Calculated properties

| formula | symmetry | case | lab value | method | remark | result |
|---|---|---|---|---|---|---|
| TiAs2O7 | C2/c | Si on As's site | - | r2SCAN with HSE06 band edges | - | no. of unpaired electrons for defect charge +2 1; no. of unpaired electrons for defect charge +1 0.00; no. of unpaired electrons for defect charge -1 0.00 |
| PbRbPS4 | Pnma | - | - | r2SCAN+rVV10 | - | elastic stiffness constant C11 39.3 GPa; elastic stiffness constant C12 12.4 GPa; elastic stiffness constant C13 19.1 GPa; elastic stiffness constant C22 53.9 GPa; elastic stiffness constant C23 10.3 GPa; elastic stiffness constant C33 25.2 GPa |
| H4B2O4 | P21/c | - | - | r2SCAN+rVV10 | - | hole effective mass at 8° from [101] 4.1 m₀; mh* (∥ b) 4.4 m₀; hole effective mass at 10° from [10−1] 22 m₀ |
| Np2YK3S6 | C2/m | - | - | r2SCAN+rVV10 | - | effective density of states at the valence band edge at room temperature 4.8e+19 cm^-3; energy offset ΔE to the next same-spin valence band 0.00 eV; energy separation between the spin-up and spin-down valence-band maxima 2.14 eV |
| LiSb3O4Cl2 | Amm2 | (100) plane strained biaxially by +1% | - | HSE06 | - | volume per atom 16.8 Å³ per atom |
| Ir2Ho(111) surface | Fd-3m | top layer Ir, then Ho and, on the other side, top layer Ho, then 3 Ir | - | r2SCAN | - | avg. surface energy γs 2.25 J m-2; azimuthally averaged mean surface stress (tensile > 0) 3.3 N/m |
| MgO | Fm-3m | Ti on Mg's site next to a vacancy of O | - | HSE06 | Ti_Mg–v_O(+4) may not be converged | binding energy of the complex (positive if bound) for Ti_{Mg}[+2] + V_{O}[+2] ⇌ (Ti_{Mg}–V_{O})[+4] -1.92 eV |
| Ru2GaSn | Fm-3m | - | - | r2SCAN | - | elastic stiffness constant C11 353 GPa; elastic stiffness constant C12 137 GPa; elastic stiffness constant C44 74.8 GPa |
| PuCd2Cs3Cl9 | P-3m1 | - | - | r2SCAN+rVV10 | - | NN Cd–Cl separation 2.62 Å; NN Pu–Cl separation 2.75 Å; NN Cs–Cl separation 3.71 Å |
| Ga6NP4As | P3m1 | - | - | PET-MAD-S 1.6 (machine-learned potential) | - | heat of formation -0.38 eV per atom |
| In2MoO6 | P42/mnm | - | - | r2SCAN | - | EFG Vzz (In) 3.77 ×10²¹ V/m²; electric field gradient asymmetry η at the indium nucleus 0.72; absolute value of eQV_zz/h at the indium nucleus 70.4 MHz; highest In NQR frequency 11.2 MHz; EFG Vzz (Mo) 4.19 ×10²¹ V/m²; electric field gradient asymmetry η at the molybdenum nucleus 0.05 |
| ZnB2C8N8 | P-3m1 | - | - | r2SCAN+rVV10 | - | volume per atom 14.9 Å³ per atom |
| HfNbP | P-62m | - | - | PET-MAD-S 1.6 (machine-learned potential) | - | heat of formation -1.06 eV per atom |
| Ti4LiAg | P4/mmm | - | - | MACE-MPA-0 (machine-learned potential) | - | lowest q = 0 optical phonon frequency ν_opt (minus sign if imaginary) 66.56 cm⁻¹ |
| BaMgPd | P4/nmm | - | - | r2SCAN | - | elastic stiffness constant C11 54.6 GPa; elastic stiffness constant C12 18.0 GPa; elastic stiffness constant C13 18.8 GPa; elastic stiffness constant C33 22.1 GPa; elastic stiffness constant C44 17.2 GPa; elastic stiffness constant C66 17.1 GPa |
| CdICl | P21/m | - | - | r2SCAN+rVV10 | - | conduction-band effective mass 0.34 m₀ |
| HfIn2MgO6 | R3 | - | - | r2SCAN | - | calculated density 7.262 g/cc; average distance from each atom to its closest neighbor 2.067 Å; a-axis length 5.390 Å; unit-cell edge length c 14.41 Å; mean separation ⟨d⟩ between indium and its 6 closest neighbors 2.197 Å |
| Zr5Si3Sb | P63/mcm | - | - | r2SCAN | - | density of electronic states at εF 0.34 per eV per atom |
| Al3Zn2NiHf3 | P-62m | - | - | r2SCAN | - | average QTAIM atomic volume of Hf 15.3 Å3; average QTAIM atomic volume of Ni 24.2 Å3; average QTAIM atomic volume of Zn 22.4 Å3; average QTAIM atomic volume of Al 10.5 Å3 |
| C12H14N4O6Zn | P-1 | at 0.5 GPa | C12H14N4O6Zn (P-1) at ambient pressure: volume = 9.92 Å³/atom (293 K, diffraction) | r2SCAN+D4 | - | volume per atom 9.1 Å³ per atom |
| GaBiGeO5 | C2/c | - | - | r2SCAN | - | heat of formation -1.74 eV per atom |
| Ti2N2S | Cmc21 | -2% uniaxial strain along [001] | - | PBEsol | - | strain energy per atom 1.357 meV atom⁻¹; stress along the uniaxial loading direction (positive for tension) -1.157 GPa |
| InLaSe3 | R3m | - | - | r2SCAN+rVV10 | - | calculated direct band gap 0.880 eV |
| P2/c MgWO4(010) on Pm-3m Ca3SnO(100) | - | - | - | r2SCAN+rVV10 with HSE06 band edges | - | Ev(MgWO4) - Ev(Ca3SnO) -5.09 eV; Ec(MgWO4) - Ec(Ca3SnO) -0.517 eV |
| CdIn2Cl2F2 | C2/m | - | - | r2SCAN+rVV10 shifted to the HSE06 gap | - | refractive index n for 589 nm light polarised at 51° to the c axis 2.06; real part of the refractive index at 589 nm with the electric field 32° off the a axis 2.23; refractive index nb at 589 nm 2.32 |
| PtNb2Ti5 | I4/mmm | - | - | r2SCAN | - | calculated Eg 0.00 eV |
| Al3PtY10 | P63/mmc | - | - | r2SCAN | - | number of interstitial electrons per formula unit 0.77 |
| UNa2Cl6 | P42/mnm | - | - | r2SCAN+U | - | site-projected magnetic moment of U 1.89 μ_B |
| Au3CuGe | P21/m | - | - | r2SCAN | - | resistivity × MFP, worst axis 26.6 ×10⁻¹⁶ Ω m² |
| Ni3B | R-3c | - | - | HSE06 | - | bulk elastic modulus 205 GPa |
| NiGa2O4 | Imma | at 300 K | - | r2SCAN+U | - | phonon frequency below which 50% of the heat is carried 73 cm⁻¹; phonon frequency below which 90% of the heat is carried 168 cm⁻¹ |
| NbGa3 on top of AlGaN2(000-1) | - | - | - | r2SCAN with HSE06 band edges | this method failed its lab check | Schottky barrier to the conduction band 1.12 eV; Schottky barrier to the valence band 3.06 eV |